DFT results

## trigonal HfPtSSe3 (No. 156), at 1.5 GPa
LDA results
remark: doubtful: the gap is so narrow that the bands may be crossed or inverted
calculated minimum vertical band gap: 0.923 eV

## triclinic C16H4F6P2Se2 (No. 2)
mTASK results
calculated minimum vertical band gap: 1.979 eV

## SrO3 (Aea2), +3% shear strain between [100] and [010]
HSE06 results
calculated minimum vertical band gap: 4.415 eV

## C6H16Cu2N2O12 (P-1), at 1.5 GPa
HSE06+D3(BJ) results
calculated minimum vertical band gap: 0.728 eV

## cubic Fr2KYI6 (No. 225)
PBEsol results
calculated minimum vertical band gap: 3.232 eV

## GeSn3O8 (Pmmm), on the lattice of HfSn3O8
rVV10 results
remark: doubtful: the gap is so narrow that the bands may be crossed or inverted
calculated minimum vertical band gap: 0.106 eV

## C2H7N3S2 (P-1)
DD-r2SCANH results
calculated minimum vertical band gap: 3.337 eV

## monoclinic Zn5S3Te2 (No. 5), [010] axis strained by +3%, remaining dimensions unchanged
HSE06 results
calculated minimum vertical band gap: 2.300 eV
elastic strain energy: 5.529 meV/atom
uniaxial stress (+ tensile, − compressive): 2.511 GPa

## C10H34N4Rb2O22P4 (P-1)
rVV10 results
calculated minimum vertical band gap: 4.171 eV

## rhombohedral Po2As2Se (No. 166)
HSE06+D3(BJ) results
calculated minimum vertical band gap: 0.249 eV

## cubic Li3N (No. 221), uniaxial [001] strain of -1.5%
r2SCAN0 results
calculated minimum vertical band gap: 3.540 eV

## monoclinic Mg3Al2P4 (No. 15), at 6 GPa
DD-PBE0 results
calculated minimum vertical band gap: 1.934 eV
50th-percentile optical transition energy: 5.208 eV

## monoclinic CsTlIn2I4 (No. 10), uniaxial [010] strain of -1%
LAK results
calculated minimum vertical band gap: 2.414 eV

## orthorhombic CO (No. 62), at 1 GPa
HSE06+D3 results
calculated minimum vertical band gap: 7.210 eV

## trigonal InGaN2 (No. 156), [0001] axis strained by -3%, remaining dimensions unchanged
HSE06 results
calculated minimum vertical band gap: 1.694 eV
elastic strain energy: 12.79 meV/atom
uniaxial stress (+ tensile, − compressive): -10.03 GPa
measured: In0.5Ga0.5N (alloy, wurtzite, P63mc): band gap 1.75 eV (film, 295 K, optical absorption)

## tetragonal NaRbS (No. 131)
PBEsol+D3 results
calculated minimum vertical band gap: 1.940 eV